Simulation summary

When intermetallic Ca3AgSn2 (P4/mmm, No. 123) is calculated with HSE06, the calculated E_gap is 0.0 eV. When AgCuIn2Te4 (I-4) is calculated with r2SCAN + SOC (remark: The undoped crystal's own electrons and holes change the coefficient by 10 μV/K or more up to 10¹⁸ per cm³ at 600 K and up to 10¹⁹ at 900 K, and the second set's often at heavier doping and lower temperature too. Those values, of which some even have their sign reversed, hang on the gap, and on giving electrons and holes the same relaxation time. r2SCAN usually makes a gap too narrow. HSE06 gives these bands a gap of 0.75 eV), the intrinsic S at T = 300 K (DOS scattering model) is -464 uV/K, the intrinsic S at T = 600 K (DOS scattering model) is -222 uV/K and the intrinsic S at T = 900 K (DOS scattering model) is -150 uV/K. We ran WC on Al5GaP3As3 (P3m1, No. 156) (remark: doubtful: it includes the strain energy of another functional's geometry) and found that its ΔHf is -0.5 eV/atom. We ran r2SCAN on HfMnIrRh (F-43m) (remark: without LO-TO splitting) and found that its highest-frequency Γ mode without LO–TO splitting is 210 cm^-1. When the (11-20) surface of RhZn2Ga (P63/mmc) (10.4 Å film) is calculated with LDA (remark: doubtful: it includes the strain energy of another functional's geometry), the surface energy σ is 1.6 J/m2. When intermetallic CoNi2Cu3Al6 (Pm, No. 6) (+1.5% equibiaxial strain in (001)) is calculated with PET-OMat-S (machine-learned potential), the volume is 13 Å³ per atom. We ran HSE06 + SOC on p-type conduction in AgAsS (Pnma, No. 62) and found that its thermoelectric power at 300 K and a carrier density of 1e+18 cm⁻³ is 379 uV/K, its thermoelectric power at 300 K and a carrier density of 1e+19 cm⁻³ is 196 uV/K, its thermoelectric power at 300 K and a carrier density of 1e+20 cm⁻³ is 66 uV/K and its thermoelectric power at 300 K and a carrier density of 1e+21 cm⁻³ is 43 uV/K. We ran r2SCAN+rVV10 on the (1 1 1) facet of mercury tin selenide HgSnSe (Cmme, No. 67) (outermost layer Hg, subsurface Sn and, on the other side, outermost layer Sn, subsurface Se) and found that its avg. surface energy γs is 0.45 J/m2 and its azimuthally averaged mean surface stress (tensile > 0) is 0.1 N/m. We ran HSE06 + SOC on holes in Bi6TeO12 (R-3) and found that its thermoelectric power at 600 K and a carrier density of 1e+18 cm⁻³ is 732 uV/K, its thermoelectric power at 600 K and a carrier density of 1e+19 cm⁻³ is 534 uV/K, its thermoelectric power at 600 K and a carrier density of 1e+20 cm⁻³ is 337 uV/K and its thermoelectric power at 600 K and a carrier density of 1e+21 cm⁻³ is 152 uV/K. When a cesium fluoride (100)/cadmium telluride (100) junction is calculated with r2SCAN+rVV10, the ideal work of separation is 0.340 J/m2, the minimum interfacial distance is 2.26 Å and the interface dipole Δ is -2.24 eV. We ran r2SCAN on FeSi4P4 (1 1 -1) (P1, No. 1) (NM calculation) (remark: may be polar) and found that its surface energy σ is 1.3 J/m2. When intermetallic Ca3Rh7Ga2 (R-3m, No. 166) is calculated with r2SCAN, the abs. cross section per particle volume (small sphere in water, 400–700 nm) is 17 μm²/μm³ and the abs. cross section per particle volume (small sphere in water, 700–1350 nm) is 3.2 μm²/μm³. When the yttrium scandium aluminum nitride Y2ScAlN4 (Pmmm, No. 47) is calculated with LDA, the calculated lowest direct bandgap is 0.216 eV. When the hafnium germanide Hf2Ge (I4/mcm, No. 140) is calculated with r2SCAN, the CIELAB lightness is 73, the a* is 1, the CIE 1976 b* coordinate is 1 and the C*ab is 1. When C20H22B2N2O14 (P-1) is calculated with r2SCAN+rVV10, the ΔE_hull is 185 meV/atom, the cohesive energy per atom is 5.10 eV/atom and the calculated density is 1.70 g/cc. When intermetallic ScAuZn11 (C2/m, No. 12) is calculated with r2SCAN, the mean net atomic charge of Sc from Bader analysis is 1.54 e, the mean net atomic charge of Au from Bader analysis is -1.09 e and the mean net atomic charge of Zn from Bader analysis is -0.04 e. When intermetallic FeNiPt2 (P4/mmm, No. 123) is calculated with r2SCAN, the Vzz at the Fe nucleus is 2.02 ×10²¹ V/m², the (Vxx − Vyy)/Vzz at the Fe site is 0.00 and the (Vxx − Vyy)/Vzz at the Ni site is 0.00. We ran r2SCAN on PbHg3S3Te (R3m) (on the lattice of PbCd3S3Te) and found that its mean nearest-neighbour distance is 2.649 Å and its mean first-shell distance ⟨R⟩ for the Hg site is 2.563 Å. When the rhodium tin telluride RhSnTe (P2_1/c, No. 14) (at a temperature of 600 K) is calculated with r2SCAN, the frequency at 50% cumulative lattice thermal conductivity for 100 nm grains is 64 cm^-1 and the frequency at 90% cumulative lattice thermal conductivity for 100 nm grains is 134 cm^-1. We ran HSE06 on Rh2MoO6 (P42/mnm) and found that its ΔHf is -1.3 eV/atom. When Cr3SbP6O24 (P1, No. 1) is calculated with r2SCAN+U, the ΔE_hull is 48 meV/atom, the calculated density is 3.33 g/cc and the heat of formation with spin-orbit effects included is -2.179 eV/atom. We ran G₀W₀@r2SCAN on In2TiO5 (Pnma) and found that its onset energy of fast electron-initiated impact ionization (G0W0) is 8.61 eV, its calculated G₀W₀ QP energy gap taken as input to the ionization rates is 3.80 eV, its onset of fast hole impact ionization (II) in one-shot GW is 11.6 eV and its one-shot GW lifetime of electrons 15 eV above the bottom of the conduction band is 1.25 fs. We ran r2SCAN shifted to the HSE06 gap + SOC on PbGeP2O8 (C2/m, No. 12) and found that its 589 nm refractive index along an indicatrix axis inclined at 18° to a is 1.80, its refractive index at 589 nm for light polarized along b is 1.80 and its principal refractive index at 589 nm (axis inclined 14° to c) is 1.85. When YTiSn (P4/nmm) is calculated with r2SCAN, the site-resolved magnetic moment (Y) is -0.17 Bohr magnetons and the site-resolved magnetic moment (Ti) is 0.83 Bohr magnetons. We ran r2SCAN+U on BaFe2AmO5 (P4/mmm) and found that its density of states at the Fermi level is 0.061 per eV per atom. We ran r2SCAN+U on Ac2MnScO6 (P4/mmm) and found that its magnetic moment is 0.4 μ_B/atom. We ran r2SCAN+rVV10 on a calcium peroxide (001)/bismuth oxyiodide (001) junction and found that its ideal work of separation is 0.280 J/m2, its minimum interfacial distance is 3.12 Å and its interface dipole Δ is -0.0813 eV. When the magnesium gallium selenide Mg2Ga2Se5 (P-3m1, No. 164) is calculated with r2SCAN, the ΔHf is -1.0 eV/atom. We ran r2SCAN+rVV10 with HSE06 band edges on a rhenium substitutional on tungsten (ReW) in tungsten molybdenum selenide W7MoSe16 (P-6m2, No. 187) (lattice site 3k, frac. coords. 0.83 0.17 0.5, growth environment most conducive to this defect) and found that its E_form at the VBM (q = +1) is 0.03 eV, its E_form at the VBM (q = 0) is 0.97 eV and its E_form at the VBM (q = -1) is 2.34 eV. When a nitrogen substitutional on oxygen (NO) in krieselite (Al2GeO4F2) (4c position, (x, y, z) = (0.25, 0.25, 0.96), growth chemical potentials minimizing the defect's E_form) is calculated with r2SCAN with HSE06 band edges (remark: further charges may be stable), the formation energy (EF = Eg/2) is 2.87 eV. When VP2O7 (P-1, No. 2) is calculated with r2SCAN+U, the antiferromagnetic transition temperature is 3.0 K, the mean-field transition temperature TMF is 7.5 K and the Weiss constant θ is 4.0 K. Experimentally, VP2O7 (C2/c) has a Néel temperature of 1.93 K (from the ³¹P NMR relaxation rate, on a polycrystal). When the lutetium yttrium oxide Lu5Y3O12 (I2_12_12_1, No. 24) is calculated with r2SCAN, the highest polar longitudinal optical phonon frequency is 621 cm^-1.